Electron affinity
- thallium: 31 kJ/mol
- lead: 34 kJ/mol
- bismuth: 91 kJ/mol
- astatine: 233 kJ/mol